Formula & Symmetry & Case & measured & Theory & Mean atomic volume [A^3/atom] \\
\hline
CaPdAg4 & F-43m & - & - & LDA & 17.8 \\
gadolinium oxyfluoride & P4/nmm & - & - & r²SCAN & 12.2 \\
Ru-In compound RuIn3 & P42/mnm & - & - & PET-OMAD-S (machine-learned potential) & 22.0 \\
AlB2-type ZrB2 & P6/mmm & +0.5% biaxial strain in the (10-10) plane & unstrained ZrB2 (P6/mmm): volume 10.18 Å³/atom (diffraction) & HSE06 & 10.2 \\
Sn3TaSSe7 & Pm & - & - & r2SCAN+D3(BJ) & 25.5 \\
WTeO6 & R-3 & - & - & MACE-MPA-0 (machine-learned potential) & 12.6 \\
La-Rh-Tl compound LaRhTl & P-62m & - & - & r²SCAN & 23.7 \\
hafnium zirconium tin sulfide (Hf2ZrSnS8) & C2/m & - & - & r2SCAN+D3(BJ) & 22.7 \\
Cr-Ni-Pd compound CrNi2Pd & P4/mmm & - & - & r²SCAN & 12.4 \\
barium platinum palladium antimonide (Ba2Pt2Pd2Sb3) & I-4m2 & - & - & PET-MAD-S 1.6 (machine-learned potential) & 25.6 \\
lanthanum manganese hafnium oxide (LaMnHfO5) & Pna21 & - & - & r2SCAN+U & 13.2 \\
La4PdPt3Si4 & Cc & - & - & PBEsol & 21.6 \\
Nb4ZnC2P & P-6m2 & - & - & r²SCAN & 14.1 \\
BaCaGe2O6 & Fm-3m & - & - & SCAN & 11.3 \\
barium hafnium lead oxide (Ba4Hf3PbO12) & P4/mmm & - & - & r²SCAN & 14.8 \\
lanthanum osmium oxide (La3Os2O10) & C2/m & - & volume 13.17 Å³/atom (diffraction) & r²SCAN & 13.2 \\
scandium telluride (Sc2Te) & C2/m & - & - & r2SCAN+rVV10 & 26.2 \\
Al3In2N3P2 & R3m & - & - & LDA & 15.5 \\
tantalum niobium molybdenum carbide (Ta2NbMoC3) & R3m & - & - & r²SCAN & 12.1 \\
rubidium potassium silver selenide (RbK3Ag4Se4) & I4mm & - & - & HSE06 & 27.1 \\
Pt4Au2InGa & P4/mmm & - & - & r²SCAN & 16.2 \\
HgCd2ZnLa4Si4 & C2 & - & - & PET-MAD-S 1.6 (machine-learned potential) & 24.4 \\
Ca-Pd-In compound CaPdIn3 & Pnma & - & - & r²SCAN & 23.7 \\
Sr5Np5O18 & P-1 & - & - & r2SCAN+U & 15.2 \\